First-principles data

BaTaCu2As3 (No. 5) | r2SCAN | theoretical minimum direct energy gap: 0.54 eV
Fe2InBr8 (No. 8) | HSE06 | theoretical minimum direct energy gap: 1.59 eV
Gd2W4O15 (No. 14) | HSE06 | theoretical minimum direct energy gap: 5.51 eV
K2(AsF6)F2 (No. 12) | HSE06 | theoretical minimum direct energy gap: 4.36 eV
Fr3NaBr4 (Cmmm) | HSE06 | theoretical minimum direct energy gap: 4.66 eV | bandgap calculated with spin–orbit coupling (SOC): 4.29 eV | theoretical direct gap E_g,dir with spin-orbit coupling included: 4.45 eV
SrPdNpO6 (No. 163) | HSE06 | theoretical minimum direct energy gap: 2.97 eV
Sc3VO6 (No. 148) | HSE06 | theoretical minimum direct energy gap: 2.96 eV | density: 4.09 g/cm3 | ΔE vs. competing phases: -1 meV atom⁻¹
Na2PtF6 (P321) | HSE06 | theoretical minimum direct energy gap: 5.06 eV | bandgap calculated with spin–orbit coupling (SOC): 4.82 eV | theoretical direct gap E_g,dir with spin-orbit coupling included: 4.82 eV
polar orthorhombic zirconium dioxide | HSE06 | theoretical minimum direct energy gap: 5.64 eV; vs experimental value: ZrO2 (monoclinic, P21/c): smallest direct gap = 5.3 eV (electron energy loss spectroscopy)
FeCr2V3(PO4)6 (No. 1) | HSE06 | theoretical minimum direct energy gap: 2.35 eV
CuInF6 (No. 148) | HSE06 | theoretical minimum direct energy gap: 4.06 eV
CsTlGeF6 (P312) | HSE06 | theoretical minimum direct energy gap: 6.12 eV | bandgap calculated with spin–orbit coupling (SOC): 5.66 eV | theoretical direct gap E_g,dir with spin-orbit coupling included: 5.90 eV